Tl2Na2TiTe4 in C222; TM (remark: doubtful); harmonic mean of the directional hole effective masses: 1.242 m_e
Li2Pb2CuB4O10 in C2/c; r2SCAN; incompressibility: 63 GPa
PbMnIrO6 in P-31c; r²SCAN+U; energy above hull (E_hull): 31 meV atom⁻¹; calculated density: 7.77 g cm⁻³; formation energy E_f calculated with spin–orbit coupling (SOC): -1.286 eV atom⁻¹
Cs2AgF4 in Cmce; r2SCAN; net magnetization: 0.14 μB/atom [expt.: saturation moment per atom = 0.1286 μB (saturation magnetization)]